First-principles data

When Ba3La2(CO3)5F2 [C2/m] is calculated with r²SCAN, the mean vibrational wavenumber of the Ba sublattice is 95 cm-1, the mean vibrational wavenumber of the La sublattice is 138 cm-1, the mean vibrational wavenumber of the C sublattice is 1010 cm-1, the mean vibrational wavenumber of the O sublattice is 492 cm-1 and the mean vibrational wavenumber of the F sublattice is 208 cm-1.

We ran r2SCAN+rVV10 shifted to the HSE06 gap on Cs2KNaTe2 [Ibam] and found that its long-wavelength refractive index is 2.02, its electronic contribution to the dielectric constant is 4.07, its RI at 589 nm is 2.15, its optical anisotropy Δn in the long-wavelength limit is 0.028, its refractive-index anisotropy at 589 nm is 0.035 and its νd is 9.6.

When high quartz (SiO2) (under uniaxial strain of -2.4% in the [0001] direction) is calculated with HSE, the average volume per atom is 14 Å3/atom. In the lab, unstrained SiO2 (P6222) shows a volume of 13.23 Å³/atom (diffraction).

We ran HSE06+SOC on Sr8P5F [I-4] and found that its intrinsic electrical conductivity in the a direction divided by the relaxation time at 900 K is 0.00012 ×10¹⁸ per Ω m s and its undoped electrical conductivity over relaxation time along the c axis at 900 K is 0.00023 ×10¹⁸ per Ω m s.

We ran r²SCAN on CsRb2Au3Sb2 [R-3m] and found that its lowest optical phonon frequency at Γ (imaginary shown as negative) is 25.16 cm-1, its mean electronic dielectric constant ε∞ is 7.464 and its orientationally averaged refractive index in the long-wavelength limit is 2.732.

We ran r²SCAN on MgZrIn2 [P4/mmm] and found that its real part of the dielectric function at 633 nm is 6.5 and its imaginary part of the dielectric constant at a wavelength of 633 nm is 24.

We ran r²SCAN on Li2CdSiSe3Te [Cm] and found that its CBM effective mass is 0.20 m_0.

We ran GGA-PBEsol on ZrWMo(112) [Imma] and found that its surface energy σ is 3.1 J/m2.